Computed values

praseodymium nickel silicide Pr3Ni6Si2 (Im-3m) by PBEsol (remark: 4f moments left out) → net magnetization 0.00 μB/atom
Gd2CN2O2 (P-3m1) by r2SCAN → V/N 14.5 Å³/atom
CaAgGe (Pnma) by r2SCAN → V/N 21.4 Å³/atom
MnSb2H4F16 (P-1) by HSE06 → computed lowest direct bandgap 4.76 eV, computed fundamental gap including spin–orbit effects 4.72 eV
mercury cadmium selenide HgCd2Se3 (Cc), La_Hg center, Δμ at the growth limit of lowest defect ΔH_f by r2SCAN+rVV10 with HSE06 band edges → defect formation energy of the +1 charge state for E_F at the valence band edge 0.56 eV, defect formation energy of the 0 charge state for E_F at the valence band edge 1.49 eV
pyrochlore europium hafnate by r2SCAN → energy separation between the spin-up and spin-down valence band maxima 0.41 eV, width of the fully spin-polarized energy window above the CBM 3.53 eV
Ra2LuIrO6 (Fm-3m) by r2SCAN → V/N 14.7 Å³/atom
scandium americium oxide ScAmO3 (Pnma) by r2SCAN → net magnetization 1.20 μB/atom
Hg3Te2Cl2 (I213), start: r²SCAN by GW (G₀W₀@r2SCAN) → computed energy band gap 3.13 eV; vs lab value: band gap 2.63 eV (295 K, absorption edge)
Ba-Pt-Ag compound Ba4PtAg3 (Pmm2) by r2SCAN → CIELAB lightness 72, CIE 1976 a* coordinate 4, b* 2, C* 4
bytízite (Cu3SbSe3), Sn_Sb center by r2SCAN with HSE06 band edges → ε(0/-1) − E_v 0.03 eV, E_c − ε(0/-1) 1.29 eV
Sc5MnRh6 (Immm) by r2SCAN → ρλ along the worst axis 23.4 ×10⁻¹⁶ Ω m², charge-current spin polarization P_j 3 %